Formula	Symmetry	Method	Result	measured
orthorhombic Cs2AgVS4	#70	revPBE+D3	lattice constant a 5.784 Å; lattice constant b 14.064 Å; lattice constant c 24.065 Å	a = 5.846, b = 13.943, c = 24.241 Å (on the paper's own axes)
CsCl-type YAu	-	r²SCAN+D3	lattice constant a 3.565 Å	a = 3.559 Å (CsCl type, 298 K)